Calculated properties

crystal  space group  case  functional  result  lab value
MgCu5  R32  (10-10) surface, 5.2 Å film  DFT (r2SCAN)  mean distance to the closest neighbouring atom 2.448 Å; distance between the top and bottom atomic planes of the slab 4.418 Å; shortest interatomic distance d$_{min}$ 2.374 Å  -
hexagonal hafnium cobalt germanide HfCoGe  P$\bar{6}$2m  -  DFT (r2SCAN)  net spin moment 0.00 Bohr magnetons per atom  -
triclinic copper niobium oxide Cu$_{3}$Nb$_{2}$O$_{8}$  P$\bar{1}$  -  DFT (r2SCAN)  VB1–VB2 splitting in the spin channel of the VBM 0.06 eV  -
tetragonal Ni-Rh-Zn compound NiRh$_{2}$Zn  I$\bar{4}$m2  -  DFT (r2SCAN)  G-modulus 83.1 GPa; Young's modulus 222 GPa; Poisson's ratio ν 0.33; density 10.7 g/cm³; hydrostatic bulk modulus 221 GPa; universal anisotropy factor A$_{U}$ 0.90  -
triclinic C$_{14}$H$_{13}$CuN$_{3}$OS  P$\bar{1}$  -  r²SCAN+rVV10  energy separation between the spin-up and spin-down valence band maxima 0.07 eV; E$_{CBM}$(opposite spin) − E$_{CBM}$ 0.74 eV  -
monoclinic titanium tin oxide Ti$_{3}$SnO$_{8}$  P2  -  r²SCAN+U  G-modulus 95 GPa; Young's modulus 248 GPa  -
TiPt6Cu5  Cmmm  -  DFT (r2SCAN)  average imaginary part of the interband relative permittivity (800–2500 nm) 44  -
hexagonal close-packed Re  -  (10$\bar{1}$0) facet, Re termination above Re  DFT (r2SCAN)  out-of-plane displacement of outer rhenium atoms (positive away from the slab centre) -0.13 Å  -
PbZn2SnN4  Pmn21  -  Boltzmann equation in the hybrid HSE06  HSE06 BTE fraction of phonon thermal conductivity arising from intermode tunneling at 300 K 0.40 %; max/min LTC anisotropy at 300 K (DFT-HSE06 + BTE) 1.28; smallest eigenvalue of κ$_{lat}$ (HSE06, phonon BTE, T = 300 K) 27.29 W/mK; mean frequency-normalised phonon linewidth at 300 K from HSE06 Boltzmann transport 0.42 %; Tr(κ$_{ph}$)/3 at 300 K at the HSE06 level 31.3 W/mK  -
triclinic hafnium platinum selenide HfPtSe$_{4}$  P1  Cm ordered phase, 33% dissimilar pairs  r²SCAN+D3(BJ)  energy relative to the ordered C2/m structure 0.001 meV/atom  -
B2 RhFe  -  -  DFT (r2SCAN)  bulk modulus K 216 GPa  -
BiF5  C2/c  -  r²SCAN+rVV10  conduction-band density-of-states effective mass 0.96 m₀; effective density of states in the conduction band at 300 K 2.4e+19 cm⁻³; energy offset of the second conduction band from the first 1.24 eV; m$_{h}$* 14 m₀; DOS effective mass m*$_{DOS}$ (holes) 30 m₀; valence band effective density of states N$_{v}$ at 300 K 4.1e+21 cm⁻³  -
rhombohedral magnesium bismuth sulfide Mg$_{2}$BiS  R$\bar{3}$m  -  DFT (r2SCAN)  principal component of the electric field gradient at the magnesium site -0.62 ×10²¹ V/m²; (V$_{xx}$ − V$_{yy}$)/V$_{zz}$ at the Mg site 0.00; magnitude of e²qQ/h at the Mg site 2.99 MHz; Mg NQR frequency ν$_{NQR}$ (highest line) 0.897 MHz; principal component of the electric field gradient at the bismuth site -49.4 ×10²¹ V/m²; (V$_{xx}$ − V$_{yy}$)/V$_{zz}$ at the Bi site 0.00  -
ZnMn2(PO4)2·H2O  P21/c  -  r²SCAN+U  V/N 10.8 Å3/atom  volume = 10.78 Å³/atom (296 K, diffraction)
tetragonal hafnium palladium antimonide HfPd$_{5}$Sb  P4/mmm  -  DFT (r2SCAN)  plasma frequency ω$_{p}$ 2.55 eV; Fermi velocity v$_{F}$ (rms) 3.73 ×10⁵ m/s; electrical resistivity times electron MFP 31.2 ×10⁻¹⁶ Ω m²; min. plasma freq. 2.18 eV; ħω_p (max) 2.72 eV; product of bulk resistivity and mean free path (ρ$_{0λ}$) along the optimal axis 26.1 ×10⁻¹⁶ Ω m²  -
hexagonal Ta-Ni-Ga compound TaNi$_{6}$Ga  P$\bar{6}$m2  -  PET-OMat-S (machine-learned potential)  VRH shear modulus G 74.15 GPa; VRH-averaged elastic modulus E 197.9 GPa; single-crystal elastic constant C11 311.3 GPa; single-crystal elastic constant C12 154.1 GPa; single-crystal elastic constant C13 129.0 GPa; single-crystal elastic constant C33 349.4 GPa  -